r²SCAN run on ZnKRbTe (space group F-43m) finished: bulk modulus = 15 GPa
r²SCAN run on Zn₂Pd₈S (space group Immm) finished: field gradient Vzz (Zn) = -0.82 ×10²¹ V/m², field gradient's asymmetry (Zn) = 0.27, quadrupole coupling size (Zn) = 2.41 MHz, highest NQR line (Zn) = 0.714 MHz, field gradient Vzz (S) = -1.98 ×10²¹ V/m², field gradient's asymmetry (S) = 0.40
HSE run on wurtzite AlN (space group P63mc), C on N's site next to Ti on Al's site (remark: at or just beyond a band edge in HSE06) finished: transition level above valence band (-1/-2) = 5.85 eV, transition level below conduction band (-1/-2) = -0.25 eV
r²SCAN run on CoFeCrGe (space group Imm2) finished: mean Bader basin volume (Cr) = 9.9 Å³, mean Bader basin volume (Fe) = 11.6 Å³, mean Bader basin volume (Co) = 11.8 Å³, mean Bader basin volume (Ge) = 13.8 Å³
r2SCAN+U run on breathing pyrochlore Cr₄GaLiO₈ finished: largest spin moment within a sphere = 2.39 μB, best other order less best altermagnet = -1.8 meV per magnetic atom
PBEsol+SOC run on L12 Ir₃Ti (space group Pm-3m) finished: superconducting gap = 0.031 meV, London penetration depth = 41 nm, coherence length = 2500 nm, Sommerfeld coefficient with phonon enhancement = 9.0 mJ/(K² mol of formula units), states of both spins at Fermi level = 0.69 per eV per atom, plasma energy = 5.6 eV
r2SCAN+rVV10 shifted to the HSE06 gap run on C6H8N4O6S2 (space group C2/c) finished: refractive index at long wavelengths = 1.74, electronic permittivity = 3.02, refractive index at 589 nm = 1.77, birefringence at long wavelengths = 0.277, birefringence at 589 nm = 0.299, Abbe number = 35
r²SCAN run on SbAsO₄ (space group C2/c) finished: energy above hull = 34 meV/atom, cohesive energy = 4.15 eV/atom, density = 5.83 g/cm³, formation energy with spin-orbit coupling = -1.349 eV/atom
GGA-PBEsol run on Al₂CoMn (space group P4/mmm) finished: net magnetic moment = 0.38 μB per atom
HSE run on TlMgSb (space group Pnma) finished: calculated band gap = 0.61 eV
r²SCAN run on ZrMnRuRh (space group F-43m) finished: interband ε2 (3 eV) = 20, interband ε2 (5 eV) = 12
r2SCAN+rVV10 with HSE06 band edges run on Ag2ZnSiTe4 (space group I-4), Te vacancy (remark: further charges may be stable) finished: transition level above valence band (+2/0) = 0.01 eV, transition level below conduction band (+2/0) = 1.55 eV, transition level above valence band (0/-1) = 0.98 eV, transition level below conduction band (0/-1) = 0.58 eV, transition level above valence band (-1/-2) = 1.02 eV, transition level below conduction band (-1/-2) = 0.54 eV
r2SCAN+rVV10 and r2SCAN run on BaS₃ (space group P2₁2₁2) finished: largest shear thickness coupling k2 = 0.2 %, largest clamped film e31f = 0.07 C/m², largest harvesting figure = 0.06 GPa
WC run on Sn₂HgMgP₄ (space group I-4) finished: calculated smallest direct gap = 0.505 eV
r2SCAN+SOC run on InS (space group P-6m2) finished: undoped Seebeck coefficient (a, 900 K) = -603 μV/K
r²SCAN run on FeBiO₃ (space group Pm) finished: Neel temperature = 427 K, mean field temperature = 720 K, Curie Weiss temperature = -818 K, magnon bandwidth = 79 meV, fastest magnon speed = 32 km/s, slowest magnon speed = 12 km/s [lab value: FeBiO3 (R3c): Néel temperature = 633 K; FeBiO3 (R3c): highest magnon energy = 72.5 meV (at 5 K, by inelastic neutron scattering, on co-aligned single crystals)]